First-principles data

When HfZr₂Rh₅ in Pbam is calculated with r2SCAN meta-GGA, the mean atoms-in-molecules (AIM) charge on Hf is 1.68 e, the mean atoms-in-molecules (AIM) charge on Zr is 1.70 e and the mean atoms-in-molecules (AIM) charge on Rh is -1.02 e.
When hole transport in Ba₂Ge in Pnma is calculated with HSE06 with spin–orbit coupling, the thermopower at 300 K for a doping level of 1e+18 cm⁻³ is 421 uV/K, the thermopower at 300 K for a doping level of 1e+19 cm⁻³ is 229 uV/K, the thermopower at 300 K for a doping level of 1e+20 cm⁻³ is 78 uV/K and the thermopower at 300 K for a doping level of 1e+21 cm⁻³ is 56 uV/K.
We ran r2SCAN+rVV10 on Ca₄Bi₂N in I4/mmm and found that its Ca–N nearest-neighbor distance is 2.40 Å and its Ca–Bi nearest-neighbor distance is 3.26 Å.
We ran DFT (PBEsol) on Al8AsN7 in F-43m and found that its volume is 11.8 Å³ per atom.
When LaPtAl in Pnma is calculated with r2SCAN meta-GGA, the rms vibrational amplitude of Al in the a direction at 298 K is 0.095 Å, the root mean square displacement (RMSD) of Al along the crystallographic b axis at 298 K is 0.099 Å and the √⟨u_c²⟩ of Al at 298 K is 0.095 Å.
When In-site Sb (SbIn) in amorphous In₄₀O₆₀ (at.%) (averaged over sites) is calculated with r2SCAN meta-GGA (remark: the same calculation in HSE06 failed its lab check; a learned potential made the glass), the (+2/0) level relative to the valence band maximum is 1.83 eV.
We ran r2SCAN meta-GGA on Be₂B₂₄C in C222 and found that its average QTAIM atomic volume of Be is 1.9 Å3, its average QTAIM atomic volume of B is 7.3 Å3 and its average QTAIM atomic volume of C is 13.5 Å3.
When LiTcO₄·3H₂O in P6₃mc is calculated with r2SCAN and r2SCAN+rVV10, the frequency of the highest polar LO mode is 3659 1/cm.
When LiFeF₄ in Cmmm (uniaxial strain ∥ [100]: +1.6%) is calculated with HSE06 hybrid DFT, the volume is 11.2 Å³ per atom.
When K₃TiCl₆ in P2₁/c is calculated with r2SCAN+U+rVV10, the effective density of states for holes at T = 300 K is 5.6e+20 cm⁻³, the energy separation to the next valence band of the same spin is 0.00 eV and the energy distance to the opposite-spin VBM is 1.69 eV.
We ran MS2 on La₂PtO₂ in I4/mmm and found that its calculated energy gap is 1.14 eV.
When a (011̄2) slab of barium zincate (BaZnO₂) in P3₁21 (outermost layer O, subsurface O and Zn) is calculated with r2SCAN meta-GGA, the occupied surface-state energy relative to the VBM is 0.56 eV and the direction-averaged surface stress (tensile positive) is -0.3 N/m.
We ran HSE06 with spin–orbit coupling on ordered W₀.₅Mo₀.₅S₂ in Amm2 and found that its Seebeck coefficient S_a of the undoped material at 900 K is -127 uV/K, its intrinsic Seebeck coefficient along the b axis at 900 K is 354 uV/K and its thermoelectric power of the undoped crystal parallel to the c axis at 900 K is -263 uV/K.
When CaAuGa in Pnma is calculated with r2SCAN meta-GGA, the modulus of rigidity is 29 GPa and the tensile modulus is 77 GPa.
When TiH₂Br₃ in P6₃/mmc is calculated with r2SCAN+U+rVV10, the calculated lowest direct bandgap is 1.54 eV.
We ran HSE06 hybrid DFT on a neutral Ru vacancy defect (VRu) (next to 2 Al and 6 Ti) in Ti₂Ru₃RhAl₂ in Pmm2 (relative to the pure elements, supercell of 32 atoms) (remark: doubtful: it includes the strain energy of another functional's geometry) and found that its defect formation enthalpy ΔH_f is 3.43 eV.
When the CoGe₂ (110)/Cu₂GeTe₃ (010) interface is calculated with r2SCAN+rVV10, the work of separation W_sep is 1.52 J m⁻², the minimum atom–atom distance between film and substrate is 2.40 Å and the contact potential difference Φ(CoGe₂) − Φ(Cu₂GeTe₃) is -0.106 eV.
When SnPtS₂Te₂ in P2/m is calculated with HSE12s, the calculated energy gap is 0.62 eV.
When ScNi₂Pt in P4/mmm is calculated with r2SCAN meta-GGA, the CIE L* is 83, the CIELAB a* is -1, the CIELAB b* is 3 and the C*_ab is 3.
We ran r2SCAN shifted to the HSE06 gap on K₂CdPt₂O₆ in C2/m and found that its refractive index along c* at a wavelength of 589 nm is 2.02, its n (E ∥ a, λ = 589 nm) is 2.35 and its refractive index n_b at 589 nm is 2.36.
When KHgTlSe in F4̄3m is calculated with HSE06 hybrid DFT, the calculated energy gap is 1.71 eV.
When Sr₄BiPO in I4mm is calculated with HSE06 hybrid DFT, the optical dielectric constant is 7.05, the real part of the refractive index is 2.66, the birefringence magnitude is 0.094, the normal-incidence reflectance below the band gap is 0.205 and the electronic part of the polarisability (α_el) is 32.4 Å³ per formula unit.
When FeRu₃O₆ in Cmmm is calculated with r2SCAN+U, the C11 is 287 GPa, the C12 is 170 GPa, the C13 is 141 GPa, the C22 is 402 GPa, the C23 is 209 GPa and the C33 is 234 GPa.
We ran HSE06 hybrid DFT on HgCd₂SeS₂ in Imm2 and found that its calculated lowest direct bandgap is 1.19 eV.
We ran r2SCAN meta-GGA on α-Ti in P63/mmc and found that its phonon cut-off frequency ν_max is 292 1/cm, its average phonon frequency is 190 1/cm, its Debye temperature from the mean phonon frequency is 365 K, its maximum phonon gap is 0 1/cm, its zero-point vibrational energy (ZPVE) is 35.4 meV/atom and its constant-volume specific heat capacity at 298 K is 0.483 J/g·K. Measurements on it find a Debye temperature of 420 K (compiled low-temperature limit).
When strontium tetrachloroaluminate (SrAl₂Cl₈) in I4₁/acd is calculated with r2SCAN+rVV10 shifted to the HSE06 gap, the n_∞ is 1.62, the optical dielectric constant is 2.61, the n at 589 nm is 1.63, the optical anisotropy Δn in the long-wavelength limit is 0.004, the Δn(589 nm) is 0.004 and the Abbe number is 51.
We ran r2SCAN meta-GGA on MgAg₄As₂ in R3̄m and found that its volume is 18.5 Å³ per atom.
We ran r2SCAN meta-GGA on a (101) film of Hf3Si2 (about 8 Å thick) and found that its work function φ is 3.75 eV.
We ran WC on Ni₄AlGe in Pmc2₁ and found that its mean density of states in a window of roughly ±0.4 eV centred on E_F is 0.534 states/eV per atom.
We ran r2SCAN meta-GGA on TaNiGa in Cmcm and found that its E_form is -0.39 eV per atom.
When merenskyite (palladium ditelluride) is calculated with r2SCAN meta-GGA, the T_c assuming an effective Coulomb repulsion μ* of 0.10 is 1.9 K and the T_c assuming an effective Coulomb repulsion μ* of 0.16 is 0.71 K.
When Fm-3m Pd(100) on I4/mmm Sr2ZnN2(001) is calculated with r2SCAN+rVV10 (remark: this method failed a lab check: work of separation), the work of separation W_sep is 1.58 J m⁻².